1. Sc2SeS2 (Immm), chlorine dopant on a sulfur site (ClS): r2SCAN with HSE06 band edges ε(+1/0) − Ev 2.11 eV, Ec − ε(+1/0) 0.02 eV
2. Ni3ZnAl2 (P4/mmm): DFT (r2SCAN) shear modulus G 66.4 GPa, E 177 GPa, Poisson ratio (ν) 0.33, theoretical density 7.00 g/cm^3, hydrostatic bulk modulus 174 GPa, elastic anisotropy (universal index) 4.5
3. LaY2InC (P4/mmm): DFT (r2SCAN) (remark: metallic, and in good metals electrons carry most of the heat) Pugh's ratio B/G 1.30, longitudinal speed of sound 5.04 km/s, speed of sound (transverse waves) 3.11 km/s, mean sound speed 3.43 km/s, Debye temp. 346 K, κL,min 0.72 W m⁻¹ K⁻¹
4. Ce5C2Cl9 (P-1): r2SCAN+U ⟨V_Bader⟩(Ce) 20.7 Å³, ⟨V_Bader⟩(C) 14.5 Å³, ⟨V_Bader⟩(Cl) 28.3 Å³
5. RbNp2S4 (P2/m): r2SCAN+rVV10 closest Np–S contact distance 2.71 Å, closest Rb–S contact distance 3.36 Å
6. LuAgTe2 (10-10) surface (P-3m1), 11.1 Å film: hybrid DFT (HSE06) surface electron affinity (EA) 4.05 eV
7. Ni5Cu5Zn2 (C2/m): DFT (r2SCAN) absorption cross section per unit volume of a small sphere in water from 400 to 700 nm 18 μm²/μm³, absorption cross section per unit volume of a small sphere in water from 700 to 1350 nm 4.4 μm²/μm³
8. Zr11Pt4Zn9 (Cmmm): DFT (r2SCAN) average Zr Bader charge 1.36 e, average Pt Bader charge -1.95 e, average Zn Bader charge -0.79 e
9. BaLaCuS3 (Pnma), at 600 K: r2SCAN+rVV10 κ_lat 0.97 W m⁻¹ K⁻¹, isotopically pure κph 0.97 W m⁻¹ K⁻¹, polycrystalline lattice thermal conductivity (100 nm grain size) 0.87 W m⁻¹ K⁻¹, lattice contribution to the thermal diffusivity 0.59 mm²/s, volumetric heat capacity at constant volume 1.65 MJ/(m³ K), specific-heat-weighted anharmonic phonon linewidth in percent of frequency 6.9
10. zinc blende aluminum arsenide (F-43m), complex formed by a tellurium dopant on an arsenic site and a vacancy on the arsenic sublattice (TeAs–VAs): hybrid DFT (HSE06) (remark: the host may rearrange around Te_As–v_As(-1); Te_As–v_As can rearrange into a lower defect) ε(0/−1) − Ev 1.78 eV, Ec − ε(0/−1) 0.31 eV
11. Sc5Co4Sn (P4/mmm): DFT (r2SCAN) mean imaginary part of the interband dielectric function from 800 to 2500 nm 22
12. RbZn2(HPO4)(PO4) (P-1), lithium dopant on a zinc site (LiZn), site 2i at 0.31 0.39 0.89, in the growth that favours it most: r2SCAN with HSE06 band edges (remark: further charges may be stable) midgap formation energy 0.28 eV
13. Cu3Zn (P-6m2): MACE-MPA-0 (machine-learned potential) volume per atom 12.6 Å³ per atom
14. Hf3Zr3CN (P312), 2 + 2 superlattice: PET-OMAD-S (machine-learned potential) bulk modulus B 127 GPa
15. BaMg2Cu (Cmcm): DFT (r2SCAN) shear modulus G 16 GPa, E 40 GPa
16. Ra2SrOsO6 (I4/m): DFT (r2SCAN) total DOS at the Fermi energy calculated with SOC 0.41 per eV per atom
17. cassiterite (stannic oxide), complex formed by a gallium dopant on a tin site and an indium dopant on a tin site (GaSn–InSn): PBE0 Eb for Ga_Sn[0] + In_Sn[−1] ⇌ (Ga_Sn-In_Sn)[−1] (positive if bound) 0.33 eV, Eb for Ga_Sn[−1] + In_Sn[−1] ⇌ (Ga_Sn-In_Sn)[−2] (positive if bound) -0.35 eV
18. Co3NiSi8 (Pm-3m), silicon diffusing interstitially, path: the easiest: r2SCAN on a learned potential's paths migration barrier Em 1.85 eV
19. Tl2AgAlCl6 (P-3m1): r2SCAN+rVV10 n(Cl 3p) per atom summed over filled states 5.5, centre of gravity of the occupied Cl 3p states with respect to the top of the valence band -2.61 eV
20. LiTlIn2I4 (P2/m): r2SCAN+rVV10 electron effective mass m* 0.39 mₑ
21. Y4NBr3Cl2 (C2/m): r2SCAN+rVV10 ⟨V_Bader⟩(Y) 16.2 Å³, ⟨V_Bader⟩(N) 16.8 Å³, ⟨V_Bader⟩(Br) 32.8 Å³, ⟨V_Bader⟩(Cl) 30.0 Å³
22. PtIr2Cu3 (P-6m2), +2.25% biaxial strain in the (0001) plane: r2SCAN+SOC volume per atom 13.7 Å³ per atom
23. ZnIn3AsTe4 (P1): HISS lowest optical-branch frequency at the BZ center (negative for an imaginary mode) 58.20 cm-1
24. LiPaNS (R-3m): DFT (r2SCAN) effective mass of holes in the a–b plane 7.1 mₑ, m*h,∥c 23 mₑ
25. beta-molybdenum disilicide, V_Si migration, path: the easiest: r2SCAN on a learned potential's paths migration barrier Em 0.45 eV
26. Be2Si2AsP3 (C2): hybrid DFT (HSE06) calculated Eg^dir 1.79 eV, calculated fundamental gap including spin–orbit effects 1.64 eV
27. Ir(001) on BeAl2O4(100) (olivine structure): r2SCAN+rVV10 (remark: this method failed a lab check: a work of adhesion's change between two substrates) ideal work of separation (W_sep) 1.99 J/m², work of adhesion (capped at twice the metal surface energy) 1.99 J/m², contact angle θ 116 deg
28. CaCoIn2 (Cmcm): PBEsol+DMFT long-time d-shell moment in the paramagnet (maximum over sites) 0.429 μ_B, largest instantaneous d-electron local moment 1.417 μ_B, mass enhancement m*/m 1.510
29. C4H11NO2S (Pmn21), +2.25% shear strain between [100] and [001]: G0W0+BSE Eb (lowest direct exciton) 1.670 eV, lowest bright exciton energy 8.002 eV, refractive index at 589 nm including excitonic effects 1.603
30. bismuth trioxide (Pccn): hybrid DFT (HSE06) volume per atom 19.2 Å³ per atom; vs experimental value: volume = 17.62 Å³/atom (293 K, diffraction)
31. Ba4Rh3Cu (Pmm2): DFT (r2SCAN) ⟨V_Bader⟩(Ba) 30.6 Å³, ⟨V_Bader⟩(Rh) 31.3 Å³, ⟨V_Bader⟩(Cu) 25.6 Å³
32. trigonal NiTe2(0001)/TiO2(101) [I41/amd]: r2SCAN+rVV10 smallest cross-interface atomic separation 3.02 Å, potential step due to the interface dipole -0.51 eV